First-principles data

At the r2SCAN meta-GGA level, tetragonal La2RhPt4Sn3 (P-4m2) shows a V/N of 21.5 Å^3/atom.
At the r2SCAN meta-GGA level, Ba3Lu4O9 (R3) (+0.75% uniaxial strain along [1-100]) shows a V/N of 16.2 Å^3/atom. When unstrained Ba3Lu4O9 (R3) is measured, the volume is 16.24 Å³/atom (diffraction).
At the r2SCAN meta-GGA level, Sr2TaNO3 (Immm) (at 6 GPa) shows a V/N of 14.2 Å^3/atom.
According to r2SCAN+U, hexagonal Na3SmMn3O3(AsO4)3 (P63/m) has a V/N of 12.8 Å^3/atom. In the lab, it shows a volume of 12.80 Å³/atom (293 K, diffraction).